Reported measurements

NdCo3Ga2 (HoNi2.6Ga2.4 type, P6/mmm, 18 atoms per cell) | lab-measured | cell volume V 279.2 Å³
C10H7NO4 (P-1, 44 atoms per cell, 296 K, diffraction) | lab-measured | cell volume V 432.7 Å³
Ho2Ge2O7 (Fd-3m, 88 atoms per cell, powder, X-ray diffraction) | lab-measured | cell volume V 971.1 Å³
Ge3Ni3Sm (I4/mmm, 28 atoms per cell) | lab-measured | cell volume V 415.6 Å³
SrMgIn3 (I-4m2, Z = 2, single crystal, single-crystal X-ray diffraction) | lab-measured | cell volume V 277.7 Å³
BiTe (BiSe type, P-3m1, Z = 6) | lab-measured | cell volume V 401.9 Å³
CoTiO3 (ilmenite, R-3, hexagonal axes, Z = 6) | lab-measured | cell volume V 307.6 Å³
ErVO4 (I41/amd, Z = 4, X-ray powder diffraction) | lab-measured | cell volume V 316.4 Å³
Gd3ReO7 (Cmcm, 44 atoms per cell, diffraction) | lab-measured | cell volume V 583.9 Å³
ErVO4 (I41/amd, Z = 4, powder XRD) | lab-measured | cell volume V 316.6 Å³
K3WF6 (Fm-3m, Z = 4, 173 K, diffraction) | lab-measured | cell volume V 708.8 Å³
Fe2Te4O11 (P21/c, 68 atoms per cell, diffraction) | lab-measured | cell volume V 970.3 Å³